First-principles data

PBE gives orthorhombic La4Se3S2O2 (space group Amm2) an energy of formation of -2.14 eV per atom.
HSEsol gives hexagonal KHgP (space group P63/mmc) an energy of formation of -0.35 eV per atom.
rev-vdW-DF2 predicts that Se5S (space group C2/c) has an energy of formation of 0.07 eV per atom.
r2SCAN predicts that tetragonal Rh6Cu3Al46 (space group I4) has an energy of formation of -0.27 eV per atom.
r2SCAN gives tetragonal ordered Zr0.5Ti0.5NbN2 (space group I-4m2) an energy of formation of -1.51 eV per atom.
r2SCAN+rVV10 predicts that CaV2O6 (space group C2/m) has an energy of formation of -2.84 eV per atom. In experiments on it, the formation enthalpy is -2329.3 kJ/mol (single crystal, 298 K).
PBEsol predicts that L10 AuCu (space group P4/mmm) has an energy of formation of -0.06 eV per atom. Experiment gives it a formation enthalpy of -18 kJ/mol (at 320 K, by liquid tin solution calorimetry).
r2SCAN gives Pb2MgUO6 (space group P21/c) an energy of formation of -2.42 eV per atom.
r2SCAN predicts that cubic Cs2LiTlF6 (space group Fm-3m) has an energy of formation of -2.68 eV per atom.
r2SCAN+rVV10 predicts that triclinic MoO3 (space group P1) (non-spin-polarized) has an energy of formation of -2.03 eV per atom. In experiments on MoO3 (MoO3 type, Pnma), the formation enthalpy is -745.6 kJ/mol (298 K).
rev-vdW-DF2 gives trigonal Li2Ba2YN3 (space group P3m1) an energy of formation of -0.80 eV per atom.
r2SCAN gives monoclinic TmMoO4Cl (space group C2/m) an energy of formation of -2.75 eV per atom.
r2SCAN+rVV10 gives trigonal PbGaTaO6 (space group P312) an energy of formation of -2.11 eV per atom.
PBE predicts that SrNiPbSn3 (space group Cmcm) has an energy of formation of -0.32 eV per atom.
HSE06 predicts that ZnHfO3 (space group R-3) has an energy of formation of -2.68 eV per atom.
r2SCAN+rVV10 gives EuGe2-type BaSi2 an energy of formation of -0.46 eV per atom. As measured, BaSi2 (Pnma) has a formation enthalpy of -140 kJ/mol (powder, Knudsen effusion vapour pressures).
r2SCAN+U predicts that Na5Fe2O8 (space group Cmm2) has an energy of formation of -1.38 eV per atom.
r2SCAN gives Be2(CO3)F2 (space group Pba2) an energy of formation of -2.60 eV per atom.
r2SCANh gives monoclinic Ge2SiO6 (space group C2) an energy of formation of -2.19 eV per atom.
r2SCAN+D4 gives monoclinic AuSbSe (space group Cm) an energy of formation of -0.12 eV per atom.
r2SCAN gives tetragonal NiCoSe2 (space group P4/nmm) an energy of formation of -0.23 eV per atom.
r2SCAN+rVV10 predicts that monoclinic Cs9Cr2P4H5 (space group C2/m) has an energy of formation of -0.37 eV per atom.
PBEsol predicts that cubic Co3OsAl4 (space group Im-3m) has an energy of formation of -0.57 eV per atom.
HSEsol gives K2Hg3Te4 (space group C222) an energy of formation of -0.53 eV per atom.